Simulation summary

triclinic AgBiVO5 (P-1, no. 2); r2SCAN meta-GGA; bulk modulus K: 58 GPa
orthorhombic FeCoAlSi (Pmmm, no. 47); r2SCAN meta-GGA; mean Bader effective charge QB of Fe: -1.10 e; mean Bader effective charge QB of Co: -1.25 e; mean Bader effective charge QB of Al: 2.23 e; mean Bader effective charge QB of Si: 0.12 e
Ba3Pd2Cd2 (Immm); PET-OMat-S (machine-learned potential) (remark: without LO-TO splitting); ω_max(Γ): 127 cm^-1
hexagonal Na2O2 (P-62m, no. 189), hole carriers; r²SCAN with spin–orbit coupling; Seebeck coefficient S at T = 300 K and doping concentration 1e+18 cm⁻³: 715 uV/K; Seebeck coefficient S at T = 300 K and doping concentration 1e+19 cm⁻³: 517 uV/K; Seebeck coefficient S at T = 300 K and doping concentration 1e+20 cm⁻³: 321 uV/K; Seebeck coefficient S at T = 300 K and doping concentration 1e+21 cm⁻³: 140 uV/K
delafossite SmCuO2; r2SCAN meta-GGA; mean atomic volume: 16.5 A^3/atom; vs lab value: volume 16.51 Å³/atom (diffraction)
monoclinic Y8C4Bi (C2/m, no. 12), (110)-oriented surface, 6.9-Å-thick slab; r2SCAN meta-GGA (remark: doubtful: the gap is so narrow that the bands may be crossed or inverted); calculated bandgap energy: 0.05 eV
RbAlAs2O7 (P-1), holes; HSE06 with spin–orbit coupling (remark: The holes are so heavy that they may hop rather than move in bands, which the calculation assumes); maximum power factor divided by relaxation time at 300 K: 7.6 ×10¹⁰ W/(m K² s); maximum power factor divided by relaxation time at 600 K: 8.7 ×10¹⁰ W/(m K² s); maximum power factor divided by relaxation time at 900 K: 8.8 ×10¹⁰ W/(m K² s)
tetragonal AuAs3Te4 (I4/mmm, no. 139); r²SCAN+rVV10; interband ε2 at 0.5 eV: 191; interband ε2 at 0.75 eV: 78; interband ε2 at 1 eV: 32; interband ε2 at 1.25 eV: 24; interband ε2 at 1.5 eV: 22; interband ε2 at 2 eV: 15
LaRu4Ge6 (I-42m); r2SCAN meta-GGA; bulk modulus K: 153 GPa
orthorhombic Ta4Ir5Ga (Pmmm, no. 47); r2SCAN meta-GGA; gallium electric field gradient (Vzz): 5.86 ×10²¹ V/m²; EFG asymmetry parameter η at the Ga site: 0.58; size of the Ga NMR quadrupolar coupling CQ: 24.2 MHz; highest Ga NQR frequency: 12.8 MHz
hexagonal ZrTi6Sn6 (P6/mmm, no. 191); r2SCAN meta-GGA (remark: metallic, and in good metals electrons carry most of the heat); Pugh's ductility index (B/G): 1.51; speed of sound (longitudinal): 5.22 km s⁻¹; speed of sound (transverse waves): 3.10 km s⁻¹; average speed of sound: 3.43 km s⁻¹; Debye temperature: 374 K; κL,min: 0.85 W/(m K)
monoclinic Sc4OsCl4 (C2/c, no. 15); r2SCAN meta-GGA; cohesion energy calculated with SO coupling: 4.91 eV/atom
Na2ScTiO4 (P2/m); MACE-MPA-0 (machine-learned potential) (remark: without LO-TO splitting); ω_max(Γ): 508 cm^-1
tetragonal CaFeSn3 (I4mm, no. 107); r²SCAN with spin–orbit coupling; orbital moment μL of Ca for spins parallel to the c axis: -0.002 μB; orbital magnetic moment of calcium with spins along the a axis: -0.002 μB
tetragonal LiFeBr4 (I-4, no. 82); r²SCAN+U+rVV10; Weiss temperature: -29 K
rhombohedral VSiF6 (R-3, no. 148); r²SCAN+U; shear modulus: 35.8 GPa; Young's modulus: 79.4 GPa; Poisson coefficient: 0.11; D_calc: 3.48 g/cm3; bulk modulus of elasticity: 29.9 GPa; AU: 4.8
orthorhombic SrAl2O4 (Pnma, no. 62), using the CaAl2O4 cell parameters; GGA-PBEsol; min. optical phonon freq. at Γ (imag. as negative): 116.5 cm^-1; mean electronic dielectric constant ε∞: 3.664; zero-frequency electronic refractive index (directional average): 1.914; vs lab value: unstrained SrAl2O4 (P21): refractive index 1.649 (at 589 nm, least principal value)
BaGeAs2 (I-42d), (110) surface, 10.5 Å film; GGA-PBEsol; γ_surf: 0.46 J m⁻²
monoclinic MnPtO4 (P2_1/c, no. 14); r²SCAN+U; mean Bader effective charge QB of Mn: 2.05 e; mean Bader effective charge QB of Pt: 1.75 e; mean Bader effective charge QB of O: -0.95 e
tetragonal BeGeB2N4 (I-42m, no. 121), (102)-oriented surface; r2SCAN meta-GGA; γ_surf: 1.88 J m⁻²
rhombohedral MgIn10O16 (R3m, no. 160), (11-20)-oriented surface; r2SCAN meta-GGA; γ_surf: 1.26 J m⁻²
CsBiMnSe3 (Cmcm); r²SCAN+rVV10 shifted to the HSE06 gap; calculated E_onset − Eg: 0.10 eV; direct-transition absorption coefficient α(589 nm): 4.9 per μm; theoretical maximum power conversion efficiency of a 0.5 μm thick solar cell from direct absorption: 28.5 %
rhombohedral Na3Y3IrO8 (R-3m, no. 166); r2SCAN meta-GGA; energy above hull (E_hull): 89 meV atom⁻¹; cohesive energy of the solid: 5.60 eV/atom; D_calc: 5.21 g/cm3; SOC-corrected formation energy: -2.585 eV/atom; cohesion energy calculated with SO coupling: 5.56 eV/atom
rhombohedral CdGa18P18S (R3, no. 146), non-spin-polarized; r²SCANh; E_form: -0.54 eV/atom
tetragonal SmAg2Si2 (I4/mmm, no. 139); r2SCAN meta-GGA; mean Bader effective charge QB of Sm: 1.59 e; mean Bader effective charge QB of Ag: -0.37 e; mean Bader effective charge QB of Si: -0.43 e
hexagonal YNiCu (P-6m2, no. 187); r2SCAN meta-GGA; yttrium electric field gradient (Vzz): -3.59 ×10²¹ V/m²; EFG asymmetry parameter η at the Y site: 0.00; nickel electric field gradient (Vzz): 2.42 ×10²¹ V/m²; EFG asymmetry parameter η at the Ni site: 0.00; size of the Ni NMR quadrupolar coupling CQ: 9.48 MHz; highest Ni NQR frequency: 4.74 MHz
glassy SiO2–ZnO (71 mol% SiO2, 29 mol% ZnO); r2SCAN meta-GGA (remark: a learned potential made the glass); static relative permittivity εr: 5.317
cubic Hf6ZrTiN2 (Fm-3m, no. 225); r2SCAN meta-GGA; E_form: -0.76 eV/atom
triclinic CsRbFeBr4 (P-1, no. 2); r²SCAN+U+rVV10 shifted to the HSE06 gap; index of refraction at 589 nm along a principal axis tilted 40° from b: 1.76; refractive index at 589 nm for light polarized at 49° to a: 1.76; refractive index at 589 nm for light polarized at 47° to a: 1.77
hexagonal La3IrIn3Sn2 (P-62m, no. 189); r2SCAN meta-GGA; partial DOS of La 5d states at EF per eV and La atom: 0.47; partial DOS of La 4f states at EF per eV and La atom: 0.046; partial DOS of Ir 5d states at EF per eV and Ir atom: 0.15; partial DOS of In 5s states at EF per eV and In atom: 0.013; partial DOS of In 5p states at EF per eV and In atom: 0.12; partial DOS of Sn 5s states at EF per eV and Sn atom: 0.009
cubic Ni3Sb (Pm-3m, no. 221); r2SCAN meta-GGA; nearest-neighbour spacing d(Ni–Ni): 2.61 Å; minimum nickel–antimony bond distance d_min: 2.61 Å
monoclinic Y8Rh5C12 (C2/m, no. 12); GGA-PBEsol; critical temperature Tc (Coulomb pseudopotential μ* = 0.10): 1.1 K; critical temperature Tc (Coulomb pseudopotential μ* = 0.16): 0.32 K